Calculated properties

Q: What does r²SCAN give for Zr₂CrFe₃ [P6₃/mmc]?
A: The L* value is 81, the a* value is 1, the colour coordinate b* is 1 and the CIELAB chroma C* is 1.

Q: What does r²SCAN give for CuHg2BS4 [I-4] (-0.75% uniaxial strain along [100])?
A: The atomic volume is 19.2 Å³/atom.

Q: What does r2SCAN + spin-orbit coupling give for holes in Ca2ZrTiO6 [P21/c]?
A: The thermoelectric power at 900 K and a carrier density of 1e+18 cm⁻³ is 923 μV K⁻¹, the thermoelectric power at 900 K and a carrier density of 1e+19 cm⁻³ is 725 μV K⁻¹, the thermoelectric power at 900 K and a carrier density of 1e+20 cm⁻³ is 527 μV K⁻¹ and the thermoelectric power at 900 K and a carrier density of 1e+21 cm⁻³ is 330 μV K⁻¹.

Task: estimate the r2SCAN+rVV10 result for C13H17BrO5S [P21].
Answer: DOS effective mass m_d* of the conduction band 6.4 m_e, effective DOS N_c (T = 300 K) 4e+20 cm^-3, spacing of the two lowest CBs 0.25 eV, hole mass 11 m_e, hole density-of-states effective mass 7.8 m_e and hole effective density of states (Nv) at 300 K 5.5e+20 cm^-3

Q: What does r²SCAN give for Zn₂Cd₂SeTe₃ [C2] (at the lattice parameters of Zn₂Cd₂STe₃)?
A: The lowest optical-branch frequency at the BZ center (negative for an imaginary mode) is 41.20 cm-1.

Q: What does B3LYP give for Ruddlesden-Popper distrontium titanate [I4/mmm]?
A: The theoretical band gap is 3.81 eV.
Experiment gives Sr2TiO4 (I4/mmm) a band gap of 3.52 eV (powder, 295 K, diffuse reflectance).

Q: What does r²SCAN give for PuOs2Si2 [I4/mmm]?
A: The Pu 6d electron count per atom (filled states) is 2.5, the mean energy of the filled plutonium 6d states measured from the Fermi level is -3.48 eV, the Pu 5f electron count per atom (filled states) is 5.3, the mean energy of the filled plutonium 5f states measured from the Fermi level is -0.81 eV, the Os 5d electron count per atom (filled states) is 7.1 and the mean energy of the filled osmium 5d states measured from the Fermi level is -2.66 eV.

Task: estimate the r²SCAN result for RbPuS₄ [P4/nbm].
Answer: net spin moment 0.83 μ_B/atom

Task: estimate the r²SCAN result for Ba₄OF₆ [P4₂/nmc] (calculated at 300 K).
Answer: median mean free path Λ of thermal energy carriers 54 nm, median v_g (heat carriers) 2.0 km/s and median τ_ph (heat carriers) 20 ps

Q: What does r²SCAN give for CaPdAg₃ [P2₁/m]?
A: The magnitude of e²qQ/h at the Pd site is 59.3 MHz and the highest zero-field quadrupole resonance frequency of the Pd nuclei is 16.9 MHz.

Q: What does r²SCAN give for HfPdAs [P6̄2m]?
A: The superconducting energy gap is 0.72 meV, the superconducting gap spread is 46 %, the λ_L is 98 nm, the coherence length is 50 nm, the Sommerfeld constant γ including the electron-phonon factor (1 + λ) is 6.3 mJ/(K² mol of formula units) and the spin-summed density of states at the Fermi energy is 0.49 per eV per atom.

Q: What does r2SCAN+rVV10 give for AcPaS₄ [P4/mmm]?
A: The theoretical smallest direct band-gap energy E_g,dir is 0.76 eV and the theoretical energy gap including spin-orbit interaction is 0.48 eV.

Task: estimate the AMSET without the carriers' screening of phonons (r2SCAN's bands fitted to HSE06's, with spin-orbit coupling) result for half-Heusler ZrPtPb (temperature: 900, bands: hse06, carriers: holes, doping: 19).
Answer: AMSET thermopower at 900 K for 10¹⁹ cm⁻³ hole doping 473 μV K⁻¹, AMSET power factor S²σ at optimal hole doping at 900 K 59.0 μW/(cm K²), (S²σ)_max for hole doping along the highest-PF axis (AMSET, T = 900 K) 59.0 μW/(cm K²), p-type power factor anisotropy at 900 K (AMSET, best-axis peak over worst-axis value at the same doping) 1.0 and maximum p-type thermoelectric figure of merit at 900 K (assumed κ_L) 2.09

Task: estimate the r²SCAN result for Ba₂Pd₆GeSb [C2/m].
Answer: imaginary dielectric function ε_2 (interband only) at 3 eV 9.3 and imaginary dielectric function ε_2 (interband only) at 5 eV 4.5

Q: What does r2SCAN + spin-orbit coupling give for electrons in cotunnite HfO2 [Pnma]?
A: The thermoelectric power at 300 K and a carrier density of 1e+18 cm⁻³ is -496 μV K⁻¹, the thermoelectric power at 300 K and a carrier density of 1e+19 cm⁻³ is -300 μV K⁻¹, the thermoelectric power at 300 K and a carrier density of 1e+20 cm⁻³ is -122 μV K⁻¹ and the thermoelectric power at 300 K and a carrier density of 1e+21 cm⁻³ is -27 μV K⁻¹.

Q: What does r2SCAN+rVV10 give for amorphous 48.1Al₂O₃-23.7SiO₂-14.8HfO₂-13.3ZrO₂ (mol%) (remark: a learned potential made the glass)?
A: The isochoric specific heat capacity from harmonic phonons at 100 K is 0.187 J/(g K), the isochoric specific heat capacity from harmonic phonons at 150 K is 0.314 J/(g K), the isochoric specific heat capacity from harmonic phonons at 200 K is 0.425 J/(g K), the isochoric specific heat capacity from harmonic phonons at 250 K is 0.515 J/(g K), the isochoric specific heat capacity from harmonic phonons at 300 K is 0.586 J/(g K) and the isochoric specific heat capacity from harmonic phonons at 400 K is 0.684 J/(g K).